When the magnesium zinc oxide Mg$_{2}$ZnO$_{3}$ in P$\bar{3}$m1, #164 is calculated with a hybrid's calculation of manganese's light (HSE06 ΔSCF on r2SCAN+U's structure, scaled to measurement), the emission energy E$_{em}$ of Mn²⁺ is 1.725 eV.
We ran a hybrid's calculation of manganese's light (HSE06 ΔSCF on r2SCAN+U's structure, scaled to measurement) on Ca$_{6}$GeO$_{8}$ in Fm$\bar{3}$m, #225 and found that its emission energy E$_{em}$ of Mn²⁺ is 1.989 eV.
We ran a hybrid's calculation of manganese's light (HSE06 ΔSCF on r2SCAN+U's structure, scaled to measurement) on Sr2CaTeO6 in P21/c and found that its emission energy E$_{em}$ of Mn²⁺ is 2.277 eV.
We ran a hybrid's calculation of manganese's light (HSE06 ΔSCF on r2SCAN+U's structure, scaled to measurement) on orthorhombic perovskite cadmium hafnate and found that its emission energy E$_{em}$ of Mn²⁺ is 1.99 eV.
We ran a hybrid's calculation of manganese's light (HSE06 ΔSCF on r2SCAN+U's structure, scaled to measurement) on Li$_{2}$BaMg(PO$_{4}$)$_{2}$ in P$\bar{3}$, #147 and found that its emission energy E$_{em}$ of Mn²⁺ is 2.116 eV.
We ran a hybrid's calculation of manganese's light (HSE06 ΔSCF on r2SCAN+U's structure, scaled to measurement) on the zinc beryllium sulfide ZnBe$_{2}$S$_{3}$ in Fdd2, #43 and found that its emission energy E$_{em}$ of Mn²⁺ is 2.015 eV.
We ran a hybrid's calculation of manganese's light (HSE06 ΔSCF on r2SCAN+U's structure, scaled to measurement) on Ba$_{3}$Sr$_{2}$Ca$_{4}$Mg$_{3}$Si$_{6}$O$_{24}$ in P3, #143 and found that its emission energy E$_{em}$ of Mn²⁺ is 1.896 eV.